Simulation summary

We ran HSE06 on a Sb dopant on a Ge site (Sb_Ge) in Ca₂Ge₇O₁₆ (P4̄b2) (site 8i at 0.07 0.19 0.49) and found that its (+/−) level relative to the valence band maximum is 3.82 eV and its (+/−) level's depth below the conduction band minimum is 1.28 eV.
When V₅Nb₃ (P4/mmm) is calculated with r2SCAN, the volume is 15.1 Å3/atom.
When LiCmOSe (P4/nmm) is calculated with r2SCAN, the effective mass of electrons is 0.37 m0.
We ran r2SCAN on MgNb₂Co₂ (P4/mbm) and found that its interband imaginary permittivity ε″ at 3 eV is 26 and its interband imaginary permittivity ε″ at 5 eV is 8.8.
When Zr3TaAu8 (Immm) is calculated with HISS, the theoretical band gap is 0.00 eV.
We ran r2SCAN on Th2Pd (I4/mcm) and found that its maximum phonon energy is 17 meV.
When a Cd dopant on an In site (Cd_In) in Rh₇In (Fm3̄m) (1 in 4) is calculated with r2SCAN+SOC, the electronic density of states near the Fermi level (within about 0.4 eV) is 1.044 states/eV per atom.
When Rb₂Na₂CdP₂ (R3̄m) is calculated with HSE06, the theoretical band gap is 1.42 eV.
We ran HSE06 on Mg₂Cd₃Se₃Te₂ (R3m) (-2.4% uniaxial strain along [0001]) (remark: without LO-TO splitting) and found that its highest optical phonon frequency at Γ is 318 cm^-1.
We ran r2SCAN+rVV10 on BiScO₃ (bismuth scandium oxide) (C2/c) and found that its heat of formation is -2.61 eV/atom.
When CsCuRhBr₆ (C2) is calculated with r2SCAN+rVV10, the energy above the hull (EAH) is 83 meV/atom, the cohesive energy E_c is 2.97 eV/atom and the density is 4.32 g/cm3.
When Sn₄S₃Se (Pmm2) (on the lattice of Pb4S3Se) is calculated with HSE06, the theoretical band gap is 1.17 eV. As measured, SnS0.75Se0.25 (alloy, orthorhombic, Pnma) has a smallest direct gap of 1.2 eV (film, UV-Vis transmission).